First-principles data

Mg-Ni compound Mg2Ni in I4/mmm, No. 139
functional: r2SCAN meta-GGA
formation energy from the elements: -0.08 eV atom⁻¹
observed: Mg2Ni (P6222): formation enthalpy -39.7 kJ/mol (by calorimetry)

rubidium thallium gallium chloride Rb2TlGaCl6 in P4/mmm, No. 123
functional: PET-OMat-S (machine-learned potential)
elastic constant C44: 5.26 GPa
Hill-averaged Poisson ratio: 0.324
longitudinal wave speed c_L in a polycrystal: 3.025 km s⁻¹
polycrystalline shear wave velocity: 1.544 km s⁻¹
elastic Debye temperature θ_D: 163.1 K

Ag5Au4Sn in C2/m
functional: r2SCAN meta-GGA
electric field gradient (EFG) V_zz at tin nuclei: 3.70 ×10²¹ V/m²
EFG asymmetry parameter η at the Sn site: 0.21

Ag1 O3 Sb1 in Pn-3, No. 201
functional: r2SCANh
calculated VBM–CBM gap: 1.72 eV
observed: Ag1 O3 Sb1 (phase not stated): band gap 2.3 eV

crystalline Ta3HfN4 electrode on ZrO2, interfacial oxygen 2 nm⁻²
functional: r2SCAN with HSE06 band edges
remark: a learned potential made the glass; doubtful
hole Schottky barrier: 3.264 eV

interface between Si0.8Sm0.2O1.9 and GaN
functional: dielectric-dependent PBE0
remark: a learned potential made the glass; 4f levels left out
calculated gate dielectric bandgap: 8.192 eV

Y-Pt-In compound Y6Pt2In in Immm, No. 71
functional: r2SCAN meta-GGA
volume-normalised absorption cross-section of a small spherical particle in water over 400–700 nm: 22 μm²/μm³
volume-normalised absorption cross-section of a small spherical particle in water over 700–1350 nm: 5.3 μm²/μm³

Br2 Cs2 I4 Nb1 in I4/mmm, No. 139
functional: vdW-DF3-opt2
formation energy from the elements: -1.43 eV atom⁻¹